Computed values

- ordered Hg0.5Cd0.5Se0.5S0.5 in R3m, F(S), in the growth that favours it most: r2SCAN+rVV10 with HSE06 band edges formation energy with Fermi level in mid gap 0.84 eV
- Sr2NiAgAs4 in Amm2: DFT (r2SCAN) elastic constant (C44) 34.9 GPa, elastic constant (C55) 24.4 GPa, elastic constant (C66) 15.2 GPa
- C14 NbCo2 in P63/mmc: DFT (r2SCAN) nearest neighbours (Co–Co) 2.36 Å, nearest neighbours (Nb–Co) 2.80 Å
- a-Al0.46Si0.32Sr0.22Ox: hybrid DFT (HSE06) (remark: a learned potential made the glass) calculated gap with tail states 5.387 eV
- Mg4RhCu in P6222, spin-orbit: if heavy: phonons alone in r2SCAN, at 300 K phonon-limited resistivity at 300 K in r2SCAN, with any correction for spin-orbit coupling 20.56 μΩ cm, mean free path of electrons at 300 K in r2SCAN, with any correction for spin-orbit coupling 9.0 nm
- La3RuAu in Pnma: DFT (r2SCAN) mean Bader basin volume (La) 26.0 Å³, mean Bader basin volume (Ru) 30.1 Å³, mean Bader basin volume (Au) 36.6 Å³
- Cd4SiSe6 in Cc: r2SCAN + spin-orbit coupling valence spin splitting 6 meV, valence spin splitting coefficient α 0.13 eV Å, conduction spin splitting 0.00 meV
- Cs2NaAlSb2 in Ibam: r2SCAN+rVV10 elastic constant (C44) 5.1 GPa, elastic constant (C55) 16.2 GPa, elastic constant (C66) 4.8 GPa
- Ca2MgPd2 in Immm, +1.6% biaxial strain in the (001) plane: PET-OMAD-S (machine-learned potential) lowest optical phonon at the zone centre (negative if imaginary) 92.18 cm⁻¹
- zinc-blende aluminium antimonide, +0.8% biaxial strain in the (110) plane: N12-SX calculated band gap 1.79 eV; vs experiment: unstrained AlSb (F-43m): band gap 1.6 eV
- RhSeF in P3m1: r2SCAN+rVV10 (remark: without LO-TO splitting) highest zone-center phonon frequency 352 cm-1
- Sr2Pd4AuAs3 in P-4m2: DFT (r2SCAN) states at the Fermi level 0.43 per eV per atom
- ZnTaNbO6 in P2_12_12, at 600 K: DFT (r2SCAN) lattice thermal conductivity within one 100 nm grain (a) 2.6 W/(m K), lattice thermal conductivity within one 100 nm grain (b) 1.8 W/(m K), lattice thermal conductivity within one 100 nm grain (c) 1.8 W/(m K)
- BiAl2Se4 in P4/nnc: r2SCAN+rVV10 mean on site force constant (Bi) 87 N/m, mean on site force constant (Al) 172 N/m, mean on site force constant (Se) 125 N/m
- Na2PdS8O26 in P2_1/c: DFT (r2SCAN) electron density of states mass 18 m_e, effective density of conduction states at 300 K 1.9e+21 per cm³, distance to the next conduction band 0.00 eV, hole density of states mass 26 m_e, effective density of valence states at 300 K 3.3e+21 per cm³, distance to the next valence band 0.00 eV
- BaAgSF in P4/nmm: DFT (r2SCAN) volume 21.1 Å³/atom
- Mg3Pd4Cd2 in P-3m1: MACE-MPA-0 (machine-learned potential) volume 17.4 Å³/atom
- a-Ge–Te–S (22 at.% Ge, 15 at.% Te and 63 at.% S): DFT (r2SCAN) (remark: a learned potential made the glass) static dielectric constant 7.706
- Mn3Co2 in R-3m: DFT (r2SCAN) bulk modulus 123 GPa
- LaZn3N3 in P63/mmc: DFT (PBEsol) calculated widest gap near the Fermi level 0.745 eV, calculated gap between filled and empty levels 0.745 eV
- BaMn2(PO4)2 in R-3: r2SCAN+U mean electron effective mass 0.49 m_e
- Eu2O2Se in P-3m1, -3% uniaxial strain along [11-20]: DFT (PBEsol) calculated band gap 0.00 eV
- Mg6InSn12 in R-3: DFT (r2SCAN) states at Fermi level with spin-orbit coupling 0.46 per eV per atom
- Mg2RhIn3 in Pmma: DFT (r2SCAN) interband ε2 (3 eV) 17, interband ε2 (5 eV) 4.7
- TmPtGe2 in Immm: DFT (r2SCAN) reflectance (450 nm) 48 %, reflectance (550 nm) 48 %, reflectance (633 nm) 49 %, reflectance (650 nm) 50 %
- Ga2AlTe3 in C2/m: r2SCAN+rVV10 isochoric specific heat at 298 K 0.257 J/(g K)
- Hf3GeO8 in I-42m, holes in the valence band: r2SCAN + spin-orbit coupling highest power factor over relaxation time (300 K) 20 ×10¹⁰ W/(m K² s), highest power factor over relaxation time (600 K) 39 ×10¹⁰ W/(m K² s), highest power factor over relaxation time (900 K) 44 ×10¹⁰ W/(m K² s)
- sodium biselenate in P2_1/c: DFT (r2SCAN) elastic constant (C11) 45.6 GPa, elastic constant (C12) 22.4 GPa, elastic constant (C13) 19.2 GPa, elastic constant (C22) 41.6 GPa, elastic constant (C23) 20.0 GPa, elastic constant (C33) 44.8 GPa
- rock-salt GaN in Fm-3m, +2% uniaxial strain along [001]: GFN1-xTB (tight binding) volume 11.1 Å³/atom; vs experiment: unstrained GaN (P63mc): volume 11.52 Å³/atom (diffraction)
- CsPdI2Br6 in C2: r2SCAN+rVV10 energy above hull 104 meV/atom, cohesive energy 2.23 eV/atom, density 3.94 g/cm³, formation energy with spin-orbit coupling -0.527 eV/atom
- ordered Hf0.5Zr0.5CuGa in P-6m2: DFT (r2SCAN) elastic constant (C11) 259 GPa, elastic constant (C12) 94.5 GPa, elastic constant (C13) 77.2 GPa, elastic constant (C33) 213 GPa, elastic constant (C44) 105 GPa
- NaCu3O2 in Ibam, temperature: 900, bands: hse06, carriers: electrons, doping: 19: perturbation theory (r2SCAN+U) electronic permittivity, as AMSET was given it 5.6